monoclinic CrNb2O6 [C2/m] was studied in HSE, where its largest absolute integrated magnetization in any Cr atomic sphere equals 3.12 Bohr magnetons.

Within HSE, CuNiV4O12 [C2] is found to have a largest absolute integrated magnetization in any Ni atomic sphere of 1.70 Bohr magnetons and a largest absolute integrated magnetization in any Cu atomic sphere of 0.78 Bohr magnetons.

Within HSE, CrTiF6 [I4/mmm] is found to have a largest absolute integrated magnetization in any Cr atomic sphere of 3.14 Bohr magnetons.

trigonal MgFeTeO6 [P312] was studied in HSE, where its largest absolute integrated magnetization in any Fe atomic sphere equals 3.34 Bohr magnetons and its largest absolute integrated magnetization in any O atomic sphere equals 0.13 Bohr magnetons.

VTe4O12 [P1] was studied in HSE, where its largest absolute integrated magnetization in any V atomic sphere equals 0.75 Bohr magnetons.

FeVO4-II was studied in HSE, where its largest absolute integrated magnetization in any Fe atomic sphere equals 4.04 Bohr magnetons. In experiments on FeVO4 (P-1), the ordered moment is 4.51 μB (for Fe, the largest of three sites, along the ellipse's major axis, at 2 K, by neutron diffraction).

RbMnSnBr5 [C2/c] was studied in HSE, where its largest absolute integrated magnetization in any Mn atomic sphere equals 4.43 Bohr magnetons.

Within HSE, YMnF5 [C2/c] is found to have a largest absolute integrated magnetization in any Mn atomic sphere of 4.22 Bohr magnetons.

Within HSE, triclinic MgMn5FeO12 [P1] is found to have a largest absolute integrated magnetization in any Fe atomic sphere of 3.98 Bohr magnetons, a largest absolute integrated magnetization in any Mn atomic sphere of 3.31 Bohr magnetons and a largest absolute integrated magnetization in any O atomic sphere of 0.13 Bohr magnetons.

Within HSE, rhombohedral La2CuCoO6 [R-3] is found to have a largest absolute integrated magnetization in any Co atomic sphere of 2.97 Bohr magnetons and a largest absolute integrated magnetization in any Cu atomic sphere of 1.01 Bohr magnetons.

CaLaCrTaO6 [Pc] was studied in HSE, where its largest absolute integrated magnetization in any Cr atomic sphere equals 3.07 Bohr magnetons.

LaAu2O4 [I41/a] was studied in HSE, where its largest absolute integrated magnetization in any Au atomic sphere equals 0.49 Bohr magnetons and its largest absolute integrated magnetization in any O atomic sphere equals 0.12 Bohr magnetons.